First-principles data

Formula & Space group & System & Functional & Remark & Result & observed \\
\hline
Fm-3m Al(111) on R-3m RbSmO2(0001) & - & - & r²SCAN+rVV10 & - & minimum atom–atom distance between film and substrate 3.69 Å; interfacial dipole energy 2.45 eV & - \\
SrNa$_2$SiTe$_4$ & No. 23 & at the lattice parameters of SrAg$_2$SiTe$_4$ & r2SCAN & - & wavenumber of the lowest-lying optical phonon at the Brillouin zone centre (negative if imaginary) 23.10 cm^-1 & - \\
Ca$_5$Si$_3$F & No. 140 & - & r2SCAN & - & logarithmic volume derivative of the magnetic moment 0.29; bulk modulus 49.1 GPa & - \\
tantalum selenide (Ta$_2$Se) & No. 129 & - & r2SCAN & - & superconducting Tc (mu* = 0.10) 10 K; superconducting Tc (mu* = 0.16) 7.3 K & - \\
MnNi$_6$In intermetallic & No. 123 & - & r2SCAN & - & reflectivity for light of wavelength 450 nm 59 %; reflectivity for light of wavelength 550 nm 63 %; reflectivity for light of wavelength 633 nm 66 %; reflectivity for light of wavelength 650 nm 65 % & - \\
zirconium hafnium platinum selenide (Zr$_2$Hf$_2$PtSe$_{10}$) & No. 156 & uniaxially strained by +1.5% along [11$\bar{2}$0], zero transverse strain & BEEF-vdW & - & theoretical band gap E$_g$ 0.21 eV & - \\
Ga$_2$AlBSb$_4$ & No. 156 & (0001) biaxial strain, ε$_∥$ = +2%, ε$_⊥$ = 0 & PBEsol & - & wavenumber of the lowest-lying optical phonon at the Brillouin zone centre (negative if imaginary) 37.45 cm^-1 & - \\
orthorhombic dimanganese boride(133) surface & - & - & r2SCAN & - & work function Φ 4.35 eV & - \\
Cs$_2$ZrBr$_2$F$_4$ & No. 139 & - & r²SCAN+rVV10 & - & theoretical min. direct gap 4.87 eV & - \\
CdSn$_2$O$_2$Br$_2$ & No. 12 & two-dimensional (2D) nanosheet, 1-layer slab & r²SCAN+rVV10 & - & energy of cleavage 0.28 J m-2 & - \\
tetragonal aluminum sulfide & - & small electron polaron & r2SCAN & no self-trapped carrier was found & polaron stabilization energy 0.00 eV & - \\
TaOsTe4 & Pmn21 & - & r²SCAN+rVV10 & - & net spin moment 0.00 μB/atom & - \\
potassium 5-azidotetrazolate (KCN$_7$) & No. 14 & - & r2SCAN & - & EFG tensor eigenvalue V$_{zz}$ for K 0.84 ×10²¹ V/m²; asymmetry parameter η of the K EFG tensor 0.80; K quadrupolar coupling magnitude 1.22 MHz; frequency of the uppermost K NQR line 0.672 MHz; EFG tensor eigenvalue V$_{zz}$ for C -1.28 ×10²¹ V/m²; asymmetry parameter η of the C EFG tensor 0.67 & - \\
marcasite-type osmium ditelluride & - & n-type carriers & HSE06 + spin-orbit coupling & - & maximum PF/τ at room temperature 5.3 ×10¹⁰ W/(m K² s); maximum PF/τ at 600 K 22 ×10¹⁰ W/(m K² s); maximum PF/τ at 900 K 44 ×10¹⁰ W/(m K² s) & - \\
strontium hydride chloride (SrHCl) & No. 129 & - & r2SCAN & - & volume per atom 19.6 Å^3/atom & volume = 19.55 Å³/atom (diffraction) \\
HfZrSe2Te2 & P-3m1 & - & r²SCAN+D3(BJ) & without LO-TO splitting & highest phonon wavenumber at q = 0 (without LO–TO splitting) 248 cm^-1 & - \\